Computed values

With rev-vdW-DF2, we obtain for trigonal Hf2SnS4Te2 (#156) a volume of 25.2 Å³ per atom.
Calculations on Mn3Fe5 (Pmm2) with r2SCAN yield a volume of 12.4 Å³ per atom.
With PBEsol, we obtain for orthorhombic chromium ditelluride (CrTe2) (#58) ((001) biaxial strain, ε = -0.5%) (remark: not the ground state) a volume of 23.0 Å³ per atom.
With MACE-MPA-0 (machine-learned potential), we obtain for tetragonal CaPbSe2 (#123) a volume of 28.6 Å³ per atom.
With r²SCAN+rVV10, we obtain for C4H7CdN3O6S (P-1) a volume of 10.3 Å³ per atom. In experiments on it, the volume is 10.89 Å³/atom (298 K, diffraction).
Calculations on InSbTe3 (R3m) with r²SCAN+rVV10 yield a volume of 35.4 Å³ per atom.
Calculations on tetragonal Ag2CdSnTe4 (#121) (+2% uniaxial deformation along [001]) with PET-OMat-S (machine-learned potential) yield a volume of 35.1 Å³ per atom.
Calculations on tetragonal LaAgTiO4 (#129) (at a pressure of 12 GPa) with r2SCAN yield a volume of 12.3 Å³ per atom. As measured, LaAgTiO4 (P4/nmm) at ambient pressure has a volume of 13.31 Å³/atom (diffraction).
Calculations on Zr8Pt4Zn3Hg (Immm) (-1.5% biaxial strain in the (001) plane) with r2SCAN yield a volume of 18.6 Å³ per atom.
Calculations on MgTiH6 (R-3) with PBEsol yield a volume of 8.1 Å³ per atom.
With r2SCAN, we obtain for orthorhombic BaSrMgZnN (#25) (2/2 SL) a volume of 25.8 Å³ per atom.
Calculations on Fr4MgP2 (R-3m) with PBEsol yield a volume of 45.5 Å³ per atom.
With r2SCAN, we obtain for monoclinic Hg3CrO4S2 (#14) a volume of 18.7 Å³ per atom. In the lab, Hg3CrO4S2 (P21/c) shows a volume of 18.27 Å³/atom (diffraction).
With r2SCAN, we obtain for orthorhombic Tb3Zn11 (#71) a volume of 17.4 Å³ per atom.
Calculations on hexagonal WC (P-6m2) with HSE06 yield a volume of 10.3 Å³ per atom. When WC (P-6m2) is measured, the volume is 10.38 Å³/atom (diffraction).
With PBEsol, we obtain for orthorhombic Sc4Sb3S (#65) a volume of 22.6 Å³ per atom.
Calculations on trigonal La6SiTe5 (#164) with r²SCAN+D4 yield a volume of 33.5 Å³ per atom.
With r2SCAN, we obtain for tetragonal Zr2TiGe2 (#127) a volume of 18.5 Å³ per atom.
With r2SCAN, we obtain for ZnAl2GeN4 (I-42m) a volume of 10.8 Å³ per atom.
Calculations on trigonal W4S3Se5 (#156) ((0001) biaxial strain, ε = -1.2%) with PET-OMAD-S+D3(BJ) (machine-learned potential) yield a volume of 17.6 Å³ per atom.
With PBEsol, we obtain for Ga2Te3 (I41md) a volume of 34.4 Å³ per atom.
With OFR2, we obtain for wurtzite cadmium sulfide (#186) (-1.5% uniaxial deformation along [1-100]) a volume of 24.9 Å³ per atom. Measurements on unstrained CdS (P63mc) find a volume of 25.12 Å³/atom (diffraction).
Calculations on orthorhombic Ce2HfTaN5 (#36) with r2SCAN yield a volume of 13.8 Å³ per atom.
With r²SCAN+U, we obtain for NiCr2ZrO6 (P2/c) a volume of 10.1 Å³ per atom.
Calculations on marcasite FeTe2 (Pnnm) with vdW-DF2 yield a volume of 24.2 Å³ per atom. As measured, it has a volume of 21.44 Å³/atom (diffraction).
With r2SCAN, we obtain for In3Sn (I4/mmm) a volume of 26.6 Å³ per atom.
With r2SCAN, we obtain for trigonal Mg3Se2S (#164) a volume of 19.5 Å³ per atom.
With PBEsol, we obtain for monoclinic ZnHgSe2 (#8) (+2% uniaxial deformation along [001]) a volume of 25.6 Å³ per atom.
Calculations on rhombohedral Y4P3 (#166) with r2SCAN yield a volume of 25.2 Å³ per atom.
Calculations on Rb4Ge(P2Se6)2 (Pca21) with PBEsol yield a volume of 29.8 Å³ per atom. Experimentally, it has a volume of 30.18 Å³/atom (293 K, diffraction).
Calculations on rock-salt strontium telluride (#225) (lattice parameters and atomic positions from r2SCAN+rVV10) with AFQMC (remark: in a supercell of 8 atoms, carried to the infinite crystal by the RPA) yield a volume of 37.0 Å³ per atom.
With r²SCAN+SOC, we obtain for tetragonal Ti2W (#139) ((001) biaxial strain, ε = -1.5%) a volume of 16.3 Å³ per atom.